DFT results

We ran r2SCAN on Ti4Mn3Pt (space group Pmmm, no. 47) and found that its shear modulus is 78 GPa. When Hf5Ga3/O-terminated diamond(111) is calculated with r2SCAN with HSE06 band edges (remark: this method failed its lab check), the electron barrier is 3.40 eV and the hole barrier is 1.89 eV. When a lithium-on-zinc substitution (Li_Zn) in Ca2ZnO3 (space group Cmc21, no. 36) is calculated with HSE06, the transition level above valence band (+1/-1) is 1.05 eV and the transition level below conduction band (+1/-1) is 3.02 eV. We ran r2SCAN on Zr2Co3Ga4 (space group Fmmm) and found that its largest spin moment within a sphere is 1.11 μB. When SrAu4Ga2Sn (space group R-3m) is calculated with r2SCAN, the resistivity times mean free path along worst axis is 82.8 ×10⁻¹⁶ Ω m². We ran r2SCAN on Zr6As2N (space group C2/m, no. 12) and found that its absorption of a small sphere in water (400 to 700 nm) is 14 μm²/μm³ and its absorption of a small sphere in water (700 to 1350 nm) is 5.3 μm²/μm³. When AuNi3 (space group Pm-3m, no. 221) (same cell size and shape as AuCu3) is calculated with HISS (remark: without LO-TO splitting), the highest zone-center phonon frequency is 230 cm⁻¹. When Hf2AlBi3 (space group P-4m2) is calculated with r2SCAN, the quadrupole coupling size (Al) is 13.4 MHz and the highest NQR line (Al) is 4.03 MHz. We ran r2SCAN+rVV10 on K4Na2BiSb (space group P-6m2) and found that its field gradient Vzz (Bi) is 3.07 ×10²¹ V/m², its field gradient's asymmetry (Bi) is 0.00, its quadrupole coupling size (Bi) is 31.4 MHz, its highest NQR line (Bi) is 5.23 MHz, its field gradient Vzz (Sb) is -0.012 ×10²¹ V/m² and its field gradient's asymmetry (Sb) is 0.00. When RbBe4(BO3)3 (space group Pnma, no. 62) is calculated with r2SCAN, the energy above hull is 0.0 meV/atom, the cohesive energy is 6.31 eV/atom and the density is 2.79 g/cm³. We ran r2SCAN on ScMgPd14 (space group P4/mmm, no. 123) and found that its width of hyperbolic range is 0.00 eV and its mean interband ε2 from 800 to 2500 nm is 49. When Pd7SeTe8 (space group C2/m, no. 12) (middle dopant pair) is calculated with r2SCAN-L (remark: doubtful: it includes the strain energy of another functional's geometry), the interaction energy of the pair (negative for attraction) is -0.323 eV. We ran HSE06+SOC on conduction electrons in HgSnS (space group P3m1, no. 156) and found that its highest power factor over relaxation time (300 K) is 12 ×10¹⁰ W/(m K² s), its highest power factor over relaxation time (600 K) is 36 ×10¹⁰ W/(m K² s) and its highest power factor over relaxation time (900 K) is 71 ×10¹⁰ W/(m K² s). When MgBeGe2P4 (space group I-4) is calculated with WC (remark: doubtful: it includes the strain energy of another functional's geometry), the formation energy is -0.26 eV per atom. We ran vdW-DF3-opt2 on TiNbSe4 (space group P2/m, no. 10) ((001) biaxial strain, ε_∥ = +2%, ε_⊥ = 0) and found that its density of states within about 0.2 eV of the Fermi level is 0.542 states/eV per atom, its energy relative to the unstrained cell is 7.880 meV/atom and its mean in-plane stress, positive in tension is 2.847 GPa. We ran r2SCAN+U on SrNi2F6 (space group P-31m, no. 162) (remark: without scattering by spins) and found that its lattice thermal conductivity along a at 300 K by the Boltzmann equation in r2SCAN+U is 4.75 W/(m K), its lattice thermal conductivity along b at 300 K by the Boltzmann equation in r2SCAN+U is 4.75 W/(m K), its lattice thermal conductivity along c at 300 K by the Boltzmann equation in r2SCAN+U is 3.62 W/(m K), its lattice thermal conductivity in its best direction at 300 K by the Boltzmann equation in r2SCAN+U is 4.75 W/(m K) and its mean lattice thermal conductivity with one isotope of each element at 300 K by the Boltzmann equation in r2SCAN+U is 4.39 W/(m K). When Ra2Sc2O5 (space group Pbam, no. 55) is calculated with r2SCAN, the mean electron effective mass is 1.20 electron masses. We ran r2SCAN+D3(BJ)-ATM on Re4S5Se3 (space group Cm) and found that its volume is 19.1 Å³ per atom. When monolayer WSSe (Se side down) on an antimony(01-12) electrode is calculated with r2SCAN+rVV10, the unrelaxed work of separation is 0.341 J/m², the work function of the contact is 4.295 eV and the change of vacuum level on adding the sheet is 0.652 eV. Measurements on C2H4O2SSe (Pc) at ambient pressure find a volume of 11.87 Å³/atom (173 K, diffraction). We ran r2SCAN+D3(BJ) on C2H4O2SSe (space group Pc, no. 7) (under 6 GPa pressure) and found that its volume is 9.4 Å³ per atom. Experiment gives SrBi2Nb2O9 (Cmc21) a band gap of 3.43 eV (powder, UV-visible absorption edge). We ran HSEsol on Aurivillius-phase SrBi2Nb2O9 (space group Cmc21, no. 36) and found that its calculated band gap is 3.56 eV. When interstitial H in AgAuO2 (space group P21/c) (in equilibrium with the phases into which the crystal would decompose) is calculated with r2SCAN with HSE06 band edges, the formation energy with Fermi level in mid gap is 0.96 eV. We ran r2SCAN shifted to the HSE06 gap on Ca2HfO4 (space group Pbca, no. 61) and found that its onset of direct absorption at 1 per μm is 6.26 eV, its calculated onset above band gap is 0.19 eV, its onset of direct absorption at 10 per μm is 6.69 eV, its direct absorption at 589 nm is 0.00 per μm and its efficiency of an ideal solar cell 0.5 μm thick by direct absorption is 0.0 %. When Mn2Ni5Ge (space group Pbam, no. 55) is calculated with r2SCAN, the states at the Fermi level per eV per atom of its element (Mn 3d) is 0.14, the states at the Fermi level per eV per atom of its element (Ni 3d) is 0.39, the states at the Fermi level per eV per atom of its element (Ge 4s) is 0.052 and the states at the Fermi level per eV per atom of its element (Ge 4p) is 0.24. We ran r2SCAN on CaMg2PAs (space group P3m1, no. 156) and found that its calculated smallest direct gap is 2.693 eV. When C12H12N4S2 (space group P21/c, no. 14) is calculated with r2SCAN+rVV10, the energy above hull is 248 meV/atom, the cohesive energy is 4.83 eV/atom and the density is 1.50 g/cm³. When a random alloy of La0.625Y0.375ScO3 (space group Pnma) is calculated with HSE06, the gaps to the conduction edge at other points (near k = (0.05, 0.04, 0.25)) is 6.03 eV and the gaps to the conduction edge at other points (zone-boundary point k = (0.5, 0, 0.5)) is 6.39 eV. We ran HSE06 on Ce2NBr (space group P63/mmc) and found that its calculated band gap is 0.00 eV. When Ti4AuInN2 (space group P-6m2, no. 187) is calculated with r2SCAN, the interband ε2 (0.5 eV) is 42, the interband ε2 (0.75 eV) is 56, the interband ε2 (1 eV) is 37, the interband ε2 (1.25 eV) is 30, the interband ε2 (1.5 eV) is 32 and the interband ε2 (2 eV) is 20. When the (111) surface of half-Heusler MgCuSb (space group F-43m) (ending in half a plane of Mg over Sb) is calculated with r2SCAN, the work function is 3.12 eV. When LaGa2Bi (space group P4/mmm, no. 123) is calculated with r2SCAN+rVV10, the permittivity at 633 nm (ε1) is -21 and the permittivity at 633 nm (ε2) is 22. We ran r2SCAN+U+rVV10 on RbCo2RhCl8 (space group R-3, no. 148) and found that its energy above hull is 71 meV/atom and its density is 3.44 g/cm³.